## EuCd2As2 (trigonal layered, P-3m1, Z = 1, powder XRD Rietveld refinement)
Measured results
volume of the conventional unit cell: 125.1 Å³

## Si3N4 (β, P63/m, Z = 2, powder, X-ray and electron diffraction)
Measured results
volume of the conventional unit cell: 145.7 Å³

## MgC2S2(OF)6 (R-3, hexagonal axes, Z = 3, synchrotron X-ray powder diffraction)
Measured results
volume of the conventional unit cell: 685.2 Å³

## CdS (wurtzite, P63mc, Z = 2)
Measured results
volume of the conventional unit cell: 100.2 Å³

## KNiF3 (Pm-3m, 5 atoms per cell)
Measured results
volume of the conventional unit cell: 64.48 Å³

## RhSb3 (Im-3, Z = 8)
Measured results
volume of the conventional unit cell: 786.1 Å³

## GeBi4Te7 (trigonal, P-3m1, Z = 1, XRD)
Measured results
volume of the conventional unit cell: 393.1 Å³

## MoP2 (Cmc21, Z = 4, X-ray powder diffraction)
Measured results
volume of the conventional unit cell: 175.3 Å³

## CoAgPO4 (P-1, 28 atoms per cell, diffraction)
Measured results
volume of the conventional unit cell: 323 Å³

## U3Si2 (tetragonal, P4/mbm, 10 atoms per cell)
Measured results
volume of the conventional unit cell: 208.4 Å³

## Re (hexagonal, P63/mmc, 2 atoms per cell)
Measured results
volume of the conventional unit cell: 29.43 Å³

## TbMnSi (P4/nmm, Z = 2, powder diffraction)
Measured results
volume of the conventional unit cell: 114.5 Å³

## LiFePO4 (Pnma, Z = 4, 293 K, diffraction)
Measured results
volume of the conventional unit cell: 290.8 Å³

## NpO2 (CaF2 type (C1), Fm-3m, 12 atoms per cell)
Measured results
volume of the conventional unit cell: 159.2 Å³

## ZrCo3B2 (P6/mmm, 6 atoms per cell, diffraction)
Measured results
volume of the conventional unit cell: 62.32 Å³

## GeV4Se8 (F-43m, 52 atoms per cell, 300 K, X-ray powder diffraction)
Measured results
volume of the conventional unit cell: 1048 Å³